ZnInAlSe₄ (No. 82), n-type carriers
functional: HSE06+SOC
Seebeck coefficient at 600 K (doping 1e+18 per cm³): -373 μV/K
Seebeck coefficient at 600 K (doping 1e+19 per cm³): -188 μV/K
Seebeck coefficient at 600 K (doping 1e+20 per cm³): -69 μV/K

C₁₆H₁₄CdN₂O₆ (No. 15)
functional: r2SCAN+rVV10
electron density of states mass: 8.4 m_e
effective density of conduction states at 300 K: 6.1e+20 per cm³
distance to the next conduction band: 0.00 eV
hole mass: 2.3 m_e
hole density of states mass: 2.3 m_e
effective density of valence states at 300 K: 8.6e+19 per cm³

orthorhombic tridymite (SiO₂) (No. 20), +1% [100] uniaxial strain
functional: DFT-PBEsol
calculated smallest direct gap: 5.584 eV
measured: unstrained SiO2 (P42/mnm): optical gap = 8.75 eV (single crystal, 290 K, optical absorption threshold)

KLiTlI₃ (No. 11)
functional: r2SCAN+rVV10
mean Bader charge (K): 0.84 e
mean Bader charge (Li): 0.89 e
mean Bader charge (Tl): 0.59 e
mean Bader charge (I): -0.77 e

orthorhombic SrCO₃ (101) grown on orthorhombic GeAsSe (001)
functional: r2SCAN+rVV10 with HSE06 band edges
valence offset (film less substrate): -0.928 eV
conduction offset (film less substrate): 3.20 eV

CaCu₃Pt₄O₁₂ (No. 204)
functional: DFT (r2SCAN)
mean Bader charge (Ca): 1.64 e
mean Bader charge (Cu): 1.22 e
mean Bader charge (Pt): 1.64 e
mean Bader charge (O): -0.99 e

LuCrO3 (Pnma), at 300 K
functional: r2SCAN+U
cubic forces at classical thermal displacements percent of harmonic: 14
four phonon percent of heat carrying phonons scattering: 11
tunnelling percent of conductivity: 4

antiferroelectric KCN
functional: DFT (r2SCAN)
shear modulus: 6.1 GPa
Young's modulus: 16.4 GPa
Poisson ratio: 0.34
density: 1.60 g/cm³
hydrostatic bulk modulus: 17.0 GPa
universal anisotropy index: 2.4
measured: KCN (Fm-3m): density = 1.553 g/cm³; KCN (cubic, Fm-3m): bulk modulus = 14.3 GPa (single crystal, 298 K, derived from single-crystal elastic constants)

zinc-blende ZnO, -0.8% [110] uniaxial strain
functional: CHGNet 0.3.0 (machine-learned potential)
lowest optical phonon at the zone centre (negative if imaginary): 331.1 cm⁻¹

Hf₄C₂AsS (No. 187)
functional: DFT (r2SCAN)
elastic constant (C11): 319 GPa
elastic constant (C12): 92.6 GPa
elastic constant (C13): 119 GPa
elastic constant (C33): 340 GPa
elastic constant (C44): 152 GPa

Ba₂MnTeO₆ (No. 225), T = 300 K
functional: r2SCAN+U
cubic forces at classical thermal displacements percent of harmonic: 17
four phonon percent of heat carrying phonons scattering: 13
tunnelling percent of conductivity: 3

Rb₄YNp₃O₁₂ (No. 229)
functional: DFT (r2SCAN)
energy above hull: 20 meV/atom
cohesive energy: 5.68 eV/atom
density: 6.97 g/cm³
formation energy with spin-orbit coupling: -3.003 eV/atom